{"formula": "CuAu-ordered InGaSb2", "sg": "P-4m2", "xc": "PET-OMAD-S (machine-learned potential)", "remark": "without LO-TO splitting", "highest zone-center phonon frequency [cm-1]": 199}
{"formula": "VWN2", "sg": "Imm2", "xc": "r2SCAN meta-GGA", "remark": "without LO-TO splitting", "highest zone-center phonon frequency [cm-1]": 654}
{"formula": "Sr2PI", "sg": "R-3m", "xc": "DFT (PBEsol)", "remark": "without LO-TO splitting", "highest zone-center phonon frequency [cm-1]": 224}
{"formula": "lithium zinc nitride (LiZnN)", "sg": "F-43m", "xc": "DFT (PBEsol)", "remark": "without LO-TO splitting", "highest zone-center phonon frequency [cm-1]": 481}
{"formula": "2H-tin disulfide", "case": "at 3 GPa", "xc": "PBE+D3(BJ)", "remark": "without LO-TO splitting", "highest zone-center phonon frequency [cm-1]": 338, "lab value": "SnS2 (P-3m1) at ambient pressure: highest zone-centre phonon 339 cm⁻¹ (single crystal, room-temperature far-infrared reflectivity)"}
{"formula": "Laves phase KBi2", "xc": "DFT (PBEsol)", "remark": "without LO-TO splitting", "highest zone-center phonon frequency [cm-1]": 103}
{"formula": "tetragonal diplatinum silicide", "case": "+1.5% biaxial strain in the (001) plane", "xc": "DFT (PBEsol)", "remark": "without LO-TO splitting", "highest zone-center phonon frequency [cm-1]": 328}
{"formula": "HfMoTi2N4", "sg": "P4mm", "xc": "DFT (PBEsol)", "remark": "without LO-TO splitting", "highest zone-center phonon frequency [cm-1]": 622}
{"formula": "K2Sn2O3", "sg": "R32", "xc": "DFT (PBEsol)", "remark": "without LO-TO splitting", "highest zone-center phonon frequency [cm-1]": 676}
{"formula": "B1 sodium bromide", "case": "+1% biaxial strain in the (111) plane", "xc": "DFT (PBEsol)", "remark": "without LO-TO splitting", "highest zone-center phonon frequency [cm-1]": 135, "lab value": "NaBr (Fm-3m): highest zone-centre phonon 135 cm⁻¹ (film, far-infrared transmission)"}
{"formula": "GaBAs2", "sg": "P-4m2", "xc": "PET-OMAD-S (machine-learned potential)", "remark": "without LO-TO splitting", "highest zone-center phonon frequency [cm-1]": 597}
{"formula": "SrPd2As2", "sg": "I4/mmm", "xc": "DFT (PBEsol)", "remark": "without LO-TO splitting", "highest zone-center phonon frequency [cm-1]": 209}
{"formula": "matlockite (PbFCl)", "sg": "P4/nmm", "xc": "DFT (PBEsol)", "remark": "without LO-TO splitting", "highest zone-center phonon frequency [cm-1]": 288}
{"formula": "wurtzite cadmium sulfide", "sg": "P63mc", "xc": "PET-OMAD-S (machine-learned potential)", "remark": "without LO-TO splitting", "highest zone-center phonon frequency [cm-1]": 294, "lab value": "CdS (F-43m): highest zone-centre phonon 246 cm⁻¹ (film, 4.1 nm, 100 K, in situ resonant Raman)"}
{"formula": "cubic BaF2", "sg": "Fm-3m", "xc": "DFT-LDA", "remark": "without LO-TO splitting", "highest zone-center phonon frequency [cm-1]": 258, "lab value": "highest zone-centre phonon 240.9 cm⁻¹ (fluorite, single crystal, 300 K, Raman spectroscopy)"}
{"formula": "VAlB", "sg": "Cmcm", "xc": "DFT (PBEsol)", "remark": "without LO-TO splitting", "highest zone-center phonon frequency [cm-1]": 862}